Simulation summary

V₅B₃C in Cmcm, no. 63 by a learned potential, quasi-harmonic to first order, on a structure that the potential relaxed and DFT didn't → MLIP-predicted CLTE at T = 300 K, averaged over the three axes 5.7 10⁻⁶/K, MLIP-predicted mean CLTE, 300 K to 1000 K 7.2 10⁻⁶/K, mean Grüneisen constant at 300 K using a machine-learned force field 1.43, thermal pressure coefficient αK_T at 300 K (MLIP) 4.23 MPa/K, a-axis CTE at 300 K (MLIP) 5.6 10⁻⁶/K, αb (300 K, MLIP) 7.8 10⁻⁶/K
Ba₄Mo₁₃O₁₄N₇ in P4/mmm, no. 123 by a learned potential, quasi-harmonic to first order, on a structure that the potential relaxed and DFT didn't → MLIP-predicted CLTE at T = 300 K, averaged over the three axes 6.2 10⁻⁶/K, MLIP-predicted mean CLTE, 300 K to 1000 K 7.4 10⁻⁶/K, mean Grüneisen constant at 300 K using a machine-learned force field 1.63, thermal pressure coefficient αK_T at 300 K (MLIP) 4.30 MPa/K, a-axis CTE at 300 K (MLIP) 5.8 10⁻⁶/K, αb (300 K, MLIP) 5.8 10⁻⁶/K
SrCaSn in Pnma, no. 62 by a learned potential, quasi-harmonic to first order, on a structure that the potential relaxed and DFT didn't → MLIP-predicted CLTE at T = 300 K, averaged over the three axes 16.7 10⁻⁶/K, mean Grüneisen constant at 300 K using a machine-learned force field 1.40, thermal pressure coefficient αK_T at 300 K (MLIP) 1.64 MPa/K, a-axis CTE at 300 K (MLIP) 17.6 10⁻⁶/K, αb (300 K, MLIP) 18.6 10⁻⁶/K, MLIP-predicted c-axis CTE at 300 K 13.8 10⁻⁶/K
half-Heusler ZrIrSb by PET-OMAD, quasi-harmonic to first order (on a structure that the potential relaxed and DFT didn't) → MLIP-predicted CLTE at T = 300 K, averaged over the three axes 7.3 10⁻⁶/K, MLIP-predicted mean CLTE, 300 K to 1000 K 7.6 10⁻⁶/K, mean Grüneisen constant at 300 K using a machine-learned force field 1.71, a-axis CTE at 300 K (MLIP) 7.3 10⁻⁶/K, αb (300 K, MLIP) 7.3 10⁻⁶/K, MLIP-predicted c-axis CTE at 300 K 7.3 10⁻⁶/K
CaPtAs in I41md by PET-OMAD, quasi-harmonic to first order (on a structure that the potential relaxed and DFT didn't) → MLIP-predicted CLTE at T = 300 K, averaged over the three axes 15.8 10⁻⁶/K, a-axis CTE at 300 K (MLIP) 7.1 10⁻⁶/K, αb (300 K, MLIP) 7.1 10⁻⁶/K, MLIP-predicted c-axis CTE at 300 K 33.2 10⁻⁶/K
Mg₂CdF₆ in P3̄1m, no. 162 by a learned potential, quasi-harmonic to first order, on a structure that the potential relaxed and DFT didn't → MLIP-predicted CLTE at T = 300 K, averaged over the three axes 8.7 10⁻⁶/K, MLIP-predicted mean CLTE, 300 K to 1000 K 10.6 10⁻⁶/K, mean Grüneisen constant at 300 K using a machine-learned force field 0.83, thermal pressure coefficient αK_T at 300 K (MLIP) 2.37 MPa/K, a-axis CTE at 300 K (MLIP) 9.2 10⁻⁶/K, αb (300 K, MLIP) 9.2 10⁻⁶/K
AlRhSb₂O₈ in Imm2, no. 44 by a learned potential, quasi-harmonic to first order, on a structure that the potential relaxed and DFT didn't → MLIP-predicted CLTE at T = 300 K, averaged over the three axes 3.5 10⁻⁶/K, MLIP-predicted mean CLTE, 300 K to 1000 K 5.1 10⁻⁶/K, mean Grüneisen constant at 300 K using a machine-learned force field 0.90, thermal pressure coefficient αK_T at 300 K (MLIP) 2.40 MPa/K, a-axis CTE at 300 K (MLIP) 3.9 10⁻⁶/K, αb (300 K, MLIP) 3.6 10⁻⁶/K
La₃Tl₄Ge in I4/mcm, no. 140 by a learned potential, quasi-harmonic to first order, on a structure that the potential relaxed and DFT didn't → MLIP-predicted CLTE at T = 300 K, averaged over the three axes 13.6 10⁻⁶/K, MLIP-predicted mean CLTE, 300 K to 1000 K 13.8 10⁻⁶/K, mean Grüneisen constant at 300 K using a machine-learned force field 1.79, thermal pressure coefficient αK_T at 300 K (MLIP) 2.61 MPa/K, a-axis CTE at 300 K (MLIP) 14.0 10⁻⁶/K, αb (300 K, MLIP) 14.0 10⁻⁶/K
Hf₆CoBi₂ in P6̄2m, no. 189 by PET-MAD, quasi-harmonic to first order (on a structure that the potential relaxed and DFT didn't) → MLIP-predicted CLTE at T = 300 K, averaged over the three axes 9.5 10⁻⁶/K, a-axis CTE at 300 K (MLIP) 4.7 10⁻⁶/K, αb (300 K, MLIP) 4.7 10⁻⁶/K, MLIP-predicted c-axis CTE at 300 K 19.2 10⁻⁶/K
Li4MoO5 in P-1 by a learned potential, quasi-harmonic to first order, on a structure that the potential relaxed and DFT didn't → MLIP-predicted CLTE at T = 300 K, averaged over the three axes 23.8 10⁻⁶/K, mean Grüneisen constant at 300 K using a machine-learned force field 1.63, thermal pressure coefficient αK_T at 300 K (MLIP) 5.70 MPa/K
Na2Sr2PbO5 in C2 by a learned potential, quasi-harmonic to first order, on a structure that the potential relaxed and DFT didn't → MLIP-predicted CLTE at T = 300 K, averaged over the three axes 12.1 10⁻⁶/K, MLIP-predicted mean CLTE, 300 K to 1000 K 13.2 10⁻⁶/K, mean Grüneisen constant at 300 K using a machine-learned force field 1.09, thermal pressure coefficient αK_T at 300 K (MLIP) 2.61 MPa/K
TbThW₂C₃ in Cm, no. 8 by PET-OMat, quasi-harmonic to first order, on a structure that the potential relaxed and DFT didn't → MLIP-predicted CLTE at T = 300 K, averaged over the three axes 5.7 10⁻⁶/K, MLIP-predicted mean CLTE, 300 K to 1000 K 6.6 10⁻⁶/K, mean Grüneisen constant at 300 K using a machine-learned force field 1.28, thermal pressure coefficient αK_T at 300 K (MLIP) 2.76 MPa/K
MoAlSi in P3212 by PET-OMAD, quasi-harmonic to first order (on a structure that the potential relaxed and DFT didn't) → MLIP-predicted CLTE at T = 300 K, averaged over the three axes 8.1 10⁻⁶/K, MLIP-predicted mean CLTE, 300 K to 1000 K 9.0 10⁻⁶/K, mean Grüneisen constant at 300 K using a machine-learned force field 1.63, a-axis CTE at 300 K (MLIP) 9.0 10⁻⁶/K, αb (300 K, MLIP) 9.0 10⁻⁶/K, MLIP-predicted c-axis CTE at 300 K 6.4 10⁻⁶/K [measured: MoAlSi (TaSi2 type, P6222): linear thermal expansion coefficient 10.8 10⁻⁶/K (along c, mean up to 800 C, X-ray lattice parameters), linear thermal expansion coefficient 8.9 10⁻⁶/K (along a, mean up to 800 C, X-ray lattice parameters)]
Pd₃Pb₂S₂ in R3̄m, no. 166 by PET-OMAD, quasi-harmonic to first order (on a structure that the potential relaxed and DFT didn't) → MLIP-predicted CLTE at T = 300 K, averaged over the three axes 15.4 10⁻⁶/K, a-axis CTE at 300 K (MLIP) -2.2 10⁻⁶/K, αb (300 K, MLIP) -2.2 10⁻⁶/K, MLIP-predicted c-axis CTE at 300 K 50.6 10⁻⁶/K
TaSiSb in P4/nmm, no. 129 by PET-OMAD, quasi-harmonic to first order (on a structure that the potential relaxed and DFT didn't) → MLIP-predicted CLTE at T = 300 K, averaged over the three axes 7.9 10⁻⁶/K, MLIP-predicted mean CLTE, 300 K to 1000 K 8.4 10⁻⁶/K, mean Grüneisen constant at 300 K using a machine-learned force field 1.62, a-axis CTE at 300 K (MLIP) 7.0 10⁻⁶/K, αb (300 K, MLIP) 7.0 10⁻⁶/K, MLIP-predicted c-axis CTE at 300 K 9.7 10⁻⁶/K
GdNiZnGa₃ in Cmcm, no. 63 by a learned potential, quasi-harmonic to first order, on a structure that the potential relaxed and DFT didn't → MLIP-predicted CLTE at T = 300 K, averaged over the three axes 14.4 10⁻⁶/K, MLIP-predicted mean CLTE, 300 K to 1000 K 14.9 10⁻⁶/K, mean Grüneisen constant at 300 K using a machine-learned force field 1.73, thermal pressure coefficient αK_T at 300 K (MLIP) 4.05 MPa/K, a-axis CTE at 300 K (MLIP) 14.9 10⁻⁶/K, αb (300 K, MLIP) 12.7 10⁻⁶/K
Zr₅Ga₃H in P6₃/mcm, no. 193 by a learned potential, quasi-harmonic to first order, on a structure that the potential relaxed and DFT didn't → MLIP-predicted CLTE at T = 300 K, averaged over the three axes 10.7 10⁻⁶/K, MLIP-predicted mean CLTE, 300 K to 1000 K 11.8 10⁻⁶/K, mean Grüneisen constant at 300 K using a machine-learned force field 1.75, thermal pressure coefficient αK_T at 300 K (MLIP) 3.69 MPa/K, a-axis CTE at 300 K (MLIP) 8.8 10⁻⁶/K, αb (300 K, MLIP) 8.8 10⁻⁶/K
ScMoB4 in Pbam by a learned potential, quasi-harmonic to first order, on a structure that the potential relaxed and DFT didn't → MLIP-predicted CLTE at T = 300 K, averaged over the three axes 5.1 10⁻⁶/K, MLIP-predicted mean CLTE, 300 K to 1000 K 6.8 10⁻⁶/K, mean Grüneisen constant at 300 K using a machine-learned force field 1.28, thermal pressure coefficient αK_T at 300 K (MLIP) 3.44 MPa/K, a-axis CTE at 300 K (MLIP) 5.6 10⁻⁶/K, αb (300 K, MLIP) 5.9 10⁻⁶/K
Sc₂W₃Si₄ in P2₁/c, no. 14 by a learned potential, quasi-harmonic to first order, on a structure that the potential relaxed and DFT didn't → MLIP-predicted CLTE at T = 300 K, averaged over the three axes 6.4 10⁻⁶/K, MLIP-predicted mean CLTE, 300 K to 1000 K 7.1 10⁻⁶/K, mean Grüneisen constant at 300 K using a machine-learned force field 1.57, thermal pressure coefficient αK_T at 300 K (MLIP) 3.64 MPa/K
Nb6SnSb in Pm-3 by PET-OMAD, quasi-harmonic to first order (on a structure that the potential relaxed and DFT didn't) → MLIP-predicted CLTE at T = 300 K, averaged over the three axes 8.5 10⁻⁶/K, MLIP-predicted mean CLTE, 300 K to 1000 K 8.8 10⁻⁶/K, mean Grüneisen constant at 300 K using a machine-learned force field 1.86, a-axis CTE at 300 K (MLIP) 8.5 10⁻⁶/K, αb (300 K, MLIP) 8.5 10⁻⁶/K, MLIP-predicted c-axis CTE at 300 K 8.5 10⁻⁶/K
Hf2BN in R-3m by PET-OMAD, quasi-harmonic to first order (on a structure that the potential relaxed and DFT didn't) → MLIP-predicted CLTE at T = 300 K, averaged over the three axes 6.4 10⁻⁶/K, MLIP-predicted mean CLTE, 300 K to 1000 K 7.6 10⁻⁶/K, mean Grüneisen constant at 300 K using a machine-learned force field 1.47, a-axis CTE at 300 K (MLIP) 8.8 10⁻⁶/K, αb (300 K, MLIP) 8.8 10⁻⁶/K, MLIP-predicted c-axis CTE at 300 K 1.5 10⁻⁶/K
Cu8P in I4/mmm by a learned potential, quasi-harmonic to first order, on a structure that the potential relaxed and DFT didn't → MLIP-predicted CLTE at T = 300 K, averaged over the three axes 18.6 10⁻⁶/K, mean Grüneisen constant at 300 K using a machine-learned force field 2.38, thermal pressure coefficient αK_T at 300 K (MLIP) 7.95 MPa/K, a-axis CTE at 300 K (MLIP) 16.3 10⁻⁶/K, αb (300 K, MLIP) 16.3 10⁻⁶/K, MLIP-predicted c-axis CTE at 300 K 23.1 10⁻⁶/K
TiP₂ in Pnma, no. 62 by a learned potential, quasi-harmonic to first order, on a structure that the potential relaxed and DFT didn't → MLIP-predicted CLTE at T = 300 K, averaged over the three axes 9.9 10⁻⁶/K, MLIP-predicted mean CLTE, 300 K to 1000 K 11.0 10⁻⁶/K, mean Grüneisen constant at 300 K using a machine-learned force field 1.58, thermal pressure coefficient αK_T at 300 K (MLIP) 3.96 MPa/K, a-axis CTE at 300 K (MLIP) 10.0 10⁻⁶/K, αb (300 K, MLIP) 10.1 10⁻⁶/K
Be(CN)₂ in P4̄3m, no. 215 by a learned potential, quasi-harmonic to first order, on a structure that the potential relaxed and DFT didn't → MLIP-predicted CLTE at T = 300 K, averaged over the three axes -8.7 10⁻⁶/K, MLIP-predicted mean CLTE, 300 K to 1000 K -7.1 10⁻⁶/K, mean Grüneisen constant at 300 K using a machine-learned force field -0.93, thermal pressure coefficient αK_T at 300 K (MLIP) -1.60 MPa/K, a-axis CTE at 300 K (MLIP) -8.7 10⁻⁶/K, αb (300 K, MLIP) -8.7 10⁻⁶/K
Ca₄MgRh₆Sb₆ in Im3̄m, no. 229 by a learned potential, quasi-harmonic to first order, on a structure that the potential relaxed and DFT didn't → MLIP-predicted CLTE at T = 300 K, averaged over the three axes 11.3 10⁻⁶/K, MLIP-predicted mean CLTE, 300 K to 1000 K 11.7 10⁻⁶/K, mean Grüneisen constant at 300 K using a machine-learned force field 1.61, thermal pressure coefficient αK_T at 300 K (MLIP) 3.09 MPa/K, a-axis CTE at 300 K (MLIP) 11.3 10⁻⁶/K, αb (300 K, MLIP) 11.3 10⁻⁶/K
LuIrBC in P4/nmm by a learned potential, quasi-harmonic to first order, on a structure that the potential relaxed and DFT didn't → MLIP-predicted CLTE at T = 300 K, averaged over the three axes 6.5 10⁻⁶/K, MLIP-predicted mean CLTE, 300 K to 1000 K 7.4 10⁻⁶/K, mean Grüneisen constant at 300 K using a machine-learned force field 1.54, thermal pressure coefficient αK_T at 300 K (MLIP) 3.96 MPa/K, a-axis CTE at 300 K (MLIP) 7.7 10⁻⁶/K, αb (300 K, MLIP) 7.7 10⁻⁶/K
Y₃Tc₅NiSi₆ in F222, no. 22 by PET-OMAD, quasi-harmonic to first order (on a structure that the potential relaxed and DFT didn't) → MLIP-predicted CLTE at T = 300 K, averaged over the three axes 8.3 10⁻⁶/K, MLIP-predicted mean CLTE, 300 K to 1000 K 9.0 10⁻⁶/K, mean Grüneisen constant at 300 K using a machine-learned force field 1.57, a-axis CTE at 300 K (MLIP) 10.5 10⁻⁶/K, αb (300 K, MLIP) 9.6 10⁻⁶/K, MLIP-predicted c-axis CTE at 300 K 4.8 10⁻⁶/K
dolomite-type SrSn(BO₃)₂ by PET-OMAD, quasi-harmonic to first order (on a structure that the potential relaxed and DFT didn't) → MLIP-predicted CLTE at T = 300 K, averaged over the three axes 0.4 10⁻⁶/K, MLIP-predicted mean CLTE, 300 K to 1000 K 1.5 10⁻⁶/K, mean Grüneisen constant at 300 K using a machine-learned force field 0.06, a-axis CTE at 300 K (MLIP) 4.1 10⁻⁶/K, αb (300 K, MLIP) 4.1 10⁻⁶/K, MLIP-predicted c-axis CTE at 300 K -6.9 10⁻⁶/K
DyMg₄CuAg₄ in P4mm, no. 99 by a learned potential, quasi-harmonic to first order, on a structure that the potential relaxed and DFT didn't → MLIP-predicted CLTE at T = 300 K, averaged over the three axes 20.6 10⁻⁶/K, mean Grüneisen constant at 300 K using a machine-learned force field 1.88, thermal pressure coefficient αK_T at 300 K (MLIP) 4.06 MPa/K, a-axis CTE at 300 K (MLIP) 20.5 10⁻⁶/K, αb (300 K, MLIP) 20.5 10⁻⁶/K, MLIP-predicted c-axis CTE at 300 K 20.8 10⁻⁶/K
Pd7Ag4Ge6 in Im-3m by a learned potential, quasi-harmonic to first order, on a structure that the potential relaxed and DFT didn't → MLIP-predicted CLTE at T = 300 K, averaged over the three axes 15.1 10⁻⁶/K, MLIP-predicted mean CLTE, 300 K to 1000 K 15.5 10⁻⁶/K, mean Grüneisen constant at 300 K using a machine-learned force field 2.51, thermal pressure coefficient αK_T at 300 K (MLIP) 6.34 MPa/K, a-axis CTE at 300 K (MLIP) 15.1 10⁻⁶/K, αb (300 K, MLIP) 15.1 10⁻⁶/K
epsilon-FeO(OH) in Pmn21 by a learned potential, quasi-harmonic to first order, on a structure that the potential relaxed and DFT didn't → MLIP-predicted CLTE at T = 300 K, averaged over the three axes 8.9 10⁻⁶/K, MLIP-predicted mean CLTE, 300 K to 1000 K 11.3 10⁻⁶/K, mean Grüneisen constant at 300 K using a machine-learned force field 1.32, thermal pressure coefficient αK_T at 300 K (MLIP) 4.05 MPa/K, a-axis CTE at 300 K (MLIP) 6.6 10⁻⁶/K, αb (300 K, MLIP) 14.0 10⁻⁶/K [measured: linear thermal expansion coefficient 8.7 10⁻⁶/K (give or take 2.3, at 300 K, by x-ray diffraction under pressure)]
CuAuSn in Pnma, no. 62 by a learned potential, quasi-harmonic to first order, on a structure that the potential relaxed and DFT didn't → MLIP-predicted CLTE at T = 300 K, averaged over the three axes 15.3 10⁻⁶/K, mean Grüneisen constant at 300 K using a machine-learned force field 2.21, thermal pressure coefficient αK_T at 300 K (MLIP) 4.94 MPa/K, a-axis CTE at 300 K (MLIP) 18.0 10⁻⁶/K, αb (300 K, MLIP) 14.8 10⁻⁶/K, MLIP-predicted c-axis CTE at 300 K 13.1 10⁻⁶/K